{"formula": "Pd7P2Te", "sg": "I4/mmm", "xc": "r²SCAN", "cell volume per atom [Å3/atom]": 15.9}
{"formula": "K3NaNp2O9", "sg": "P-3m1", "xc": "r²SCAN", "cell volume per atom [Å3/atom]": 15.5}
{"formula": "Rh5Cu2GaB2", "sg": "P4/mbm", "xc": "r²SCAN", "cell volume per atom [Å3/atom]": 12.1}
{"formula": "K5AgPb3I12", "sg": "Pm", "xc": "HSEsol", "cell volume per atom [Å3/atom]": 48.2}
{"formula": "CaRhIrGe2", "sg": "I-4m2", "xc": "r²SCAN", "cell volume per atom [Å3/atom]": 17.9}
{"formula": "dolomite-type MgSn(BO3)2", "observed": "volume = 9.55 Å³/atom (diffraction)", "xc": "r²SCAN", "cell volume per atom [Å3/atom]": 9.6}
{"formula": "Rb2ZrBr4Cl2", "sg": "I4/mmm", "xc": "r2SCAN+rVV10", "cell volume per atom [Å3/atom]": 31.5}